| Formula | Space group | System | Theory | Remark | Result | lab value |
|---|---|---|---|---|---|---|
| La₂FeAuC | #123 | - | r2SCAN meta-GGA | metallic, and in good metals electrons carry most of the heat | bulk-to-shear modulus ratio 2.22; longitudinal wave speed cL 4.09 km s⁻¹; transverse speed of sound 2.17 km s⁻¹; average elastic wave velocity vm 2.42 km s⁻¹; Debye temp. 259 K; κph,min 0.60 W m-1 K-1 | - |
| Tc₃Ru | #194 | - | r2SCAN meta-GGA | - | ΔHf -0.05 eV atom⁻¹ | - |
| CsGaBr₃ | #14 | - | r2SCAN+rVV10 | - | abs(CQ) for Ga 38.1 MHz; highest pure quadrupole resonance frequency of gallium 19.1 MHz | - |
| Ra₂ZnSb₂ | #72 | - | r2SCAN + SOC | - | spin-splitting energy ΔE (VB) 0.00 meV; valence-band spin-splitting coefficient α 0.00 eV Å; SOC-induced conduction-band spin splitting 0.00 meV; spin-splitting coefficient α for conduction electrons 0.00 eV Å | - |
| Al2SiO4F2 | Pnma | neutral Si vacancy, Si-rich | r2SCAN meta-GGA | - | unrelaxed E_form 16.13 eV | - |
| SrSi₇P₁₀ | #1 | - | r2SCAN meta-GGA | - | cell volume per atom 20.3 Å³ per atom | - |
| brookite titanium dioxide | - | - | r2SCAN meta-GGA | - | phonon frequency ω of the mode with the highest Raman intensity 154 1/cm; strongest Raman peak area as % of total spectral area 26; scattering efficiency of the strongest Raman line 2100 ×10⁻⁹ per cm per sr; spectrally integrated Raman efficiency (all bands) 7900 ×10⁻⁹ per cm per sr; ⟨ε∞⟩ 6.37 | TiO2 (rutile, P42/mnm): electronic permittivity 7.3 (square of refractive index) |
| C2/c CaGa4O7(20-1) on C2/m Ga4GeO8(20-1) | - | - | r2SCAN+rVV10 with HSE06 band edges | - | valence-band offset (film minus the substrate) 1.05 eV; conduction-band offset (film minus the substrate) 1.29 eV | - |
| LiMoO₂(AsO₄) | #33 | - | r2SCAN meta-GGA | - | m*_DOS (electrons) 9.0 m₀; electron effective density of states (Nc) at 300 K 6.7e+20 cm^-3; spacing of the two lowest CBs 0.00 eV; valence-band hole effective mass 4.4 m₀; density of states effective mass of holes 4.5 m₀; hole effective density of states (Nv) at 300 K 2.4e+20 cm^-3 | - |
| FePd₆Ag₃ | #11 | - | r2SCAN meta-GGA | - | Bader volume averaged over Fe sites 10.5 Å³; Bader volume averaged over Pd sites 16.1 Å³; Bader volume averaged over Ag sites 15.6 Å³ | - |
| WNiPd | #63 | - | r2SCAN meta-GGA | - | interband contribution to ε2 at 0.5 eV 58; interband contribution to ε2 at 0.75 eV 38; interband contribution to ε2 at 1 eV 35; interband contribution to ε2 at 1.25 eV 30; interband contribution to ε2 at 1.5 eV 24; interband contribution to ε2 at 2 eV 29 | - |
| RbThReN4 | P21/m | - | r2SCAN meta-GGA | - | Bader volume averaged over Rb sites 28.9 Å³; Bader volume averaged over Th sites 19.9 Å³; Bader volume averaged over Re sites 12.9 Å³; Bader volume averaged over N sites 18.9 Å³ | - |
| SrMn(BO₃)₂ | #148 | - | r2SCAN+U | - | cell volume per atom 10.9 Å³ per atom | - |
| ordered CuIn₀.₅Al₀.₅S₂ | #121 | mobile electrons | r2SCAN + SOC | The undoped crystal's own electrons and holes change the coefficient by 10 μV/K or more up to 10¹⁸ per cm³ at 900 K, and the second set's often at heavier doping and lower temperature too. Those values hang on the gap, and on giving electrons and holes the same relaxation time. r2SCAN usually makes a gap too narrow. HSE06 gives these bands a gap of 1.75 eV | maximum PF/τ at 600 K with a Seebeck coefficient of at least 100 μV/K in magnitude 4.9 ×10¹⁰ W/(m K² s); maximum PF/τ at 900 K with a Seebeck coefficient of at least 100 μV/K in magnitude 10 ×10¹⁰ W/(m K² s) | - |
| Cu2ZnSnS4 | I-42m | - | r2SCAN + SOC | The undoped crystal's own electrons and holes change the coefficient by 10 μV/K or more up to 10¹⁹ per cm³ at 600 K and up to 10²⁰ at 900 K, and the second set's often at heavier doping and lower temperature too. Those values, of which some even have their sign reversed, hang on the gap, and on giving electrons and holes the same relaxation time. r2SCAN usually makes a gap too narrow. HSE06 gives these bands a gap of 1.16 eV | equilibrium electron-hole pair density of the undoped crystal at 300 K 1.2e+16 cm^-3; equilibrium electron-hole pair density of the undoped crystal at 600 K 9.7e+17 cm^-3; equilibrium electron-hole pair density of the undoped crystal at 900 K 6.4e+18 cm^-3 | - |
| ordered Sb₂S₀.₅Se₂.₅ | #12 | - | DFT (PBEsol) | - | cell volume per atom 27.4 Å³ per atom | - |
| MoO2 | R3m | - | r2SCAN+rVV10 | - | density 6.335 g/cm³; mean nearest-neighbor separation 2.029 Å; a 2.810 Å; length of lattice vector c 14.71 Å; average distance from Mo to its 6 nearest neighbors 2.029 Å | MoO2 (P21/c): density 6.534 g/cm³ |
| Zr2CoAl3 | P63/mmc | - | r2SCAN meta-GGA | - | shear modulus G 93.5 GPa; Young's modulus 225 GPa; ν 0.21; density 5.37 g/cm³; modulus of hydrostatic compression 128 GPa; elastic anisotropy index Aᵁ 0.00 | - |
| YNiGa₃Ge | #107 | - | r2SCAN meta-GGA | - | yttrium 4d density of states at the Fermi energy per eV per yttrium atom 0.42; nickel 3d density of states at the Fermi energy per eV per nickel atom 0.38; gallium 4s density of states at the Fermi energy per eV per gallium atom 0.089; gallium 4p density of states at the Fermi energy per eV per gallium atom 0.22; germanium 4s density of states at the Fermi energy per eV per germanium atom 0.071; germanium 4p density of states at the Fermi energy per eV per germanium atom 0.26 | - |
| a-Ga₄₀O₆₀ | - | N interstitial | HSE06 hybrid DFT | this method failed its lab check; a learned potential made the glass; often metastable | σ of ε(-1/-2) − E_VBM over sites 0.52 eV | - |
| Ca₂Pd₆GeB | #166 | - | r2SCAN meta-GGA | - | wavelength of the dip in reflectivity 740 nm; dip reflectance 45 % | - |
| In2B3Sb5 | R3m | - | DFT (PBEsol) | - | density 6.254 g/cm³; mean nearest-neighbor separation 2.384 Å; a 3.553 Å; length of lattice vector c 63.44 Å; mean B-site bond distance (CN = 4) 2.221 Å | - |
| BaThBr₆ | #51 | Th antisite on the Ba site, in the growth environment that most promotes this defect | r2SCAN+rVV10 with HSE06 band edges | further charges may be stable | ΔHf (EF = E_VBM + Eg/2) -2.43 eV | - |
| Ca₂BiBr | #166 | uniaxial [0001] strain of +1% | MN15 | - | calculated bandgap 1.77 eV | - |
| V2NbFe | Fm-3m | - | WC | - | DOS near EF (about ±0.2 eV) 0.682 states/eV per atom; average Fermi velocity 3.997 10⁵ m/s | - |
| half-Heusler TaPtGa | - | H interstitial, in the growth environment that most promotes this defect | r2SCAN with HSE06 band edges | - | formation energy at the VBM for charge state +1 0.72 eV; formation energy at the VBM for charge state 0 2.19 eV; formation energy at the VBM for charge state -1 3.08 eV | - |
| scheelite-type lutetium orthovanadate | #88 | - | r2SCAN meta-GGA | - | frequency-pressure slope of the highest phonon mode 3.3 cm-1/GPa; Gruneisen parameter of the highest phonon mode 0.64; minimum phonon Gruneisen parameter with a low-frequency cutoff of 50 cm-1 -0.42; B 165 GPa | LuVO4 (I41/amd): bulk modulus 147 GPa (powder, high-pressure X-ray diffraction in methanol-ethanol) |
| FeTi₂O₂(PO₄)₂ | #14 | - | r2SCAN+U | - | Bader partial charge averaged over Fe sites 1.55 e; Bader partial charge averaged over Ti sites 2.42 e; Bader partial charge averaged over P sites 3.91 e; Bader partial charge averaged over O sites -1.42 e | - |
| K₃La₃HfSe₈ | #166 | - | r2SCAN+rVV10 | - | in-plane (ab) electron effective mass 0.50 m₀; electron mass parallel to the c-axis 2.4 m₀ | - |
| Ba3SbAs | P21/c | - | r2SCAN+rVV10 | - | energy above the hull (EAH) 28 meV per atom; cohesive energy per atom 3.80 eV atom⁻¹; density 4.96 g/cm³; ΔEf with SOC -1.300 eV atom⁻¹ | - |
| Na₂AgCeBr₆ | #5 | - | r2SCAN+U | - | spacing between the uppermost valence band and the next one of like spin 0.68 eV; absolute energy difference between the majority- and minority-spin VBMs 0.68 eV | - |
| ZnSnO2 | C2/m | at 300 K | r2SCAN meta-GGA | - | median phonon MFP for thermal transport 8.3 nm; v_median of heat-carrying phonons 1.8 km s⁻¹; median phonon lifetime (heat-carrying modes) 4.4 ps | - |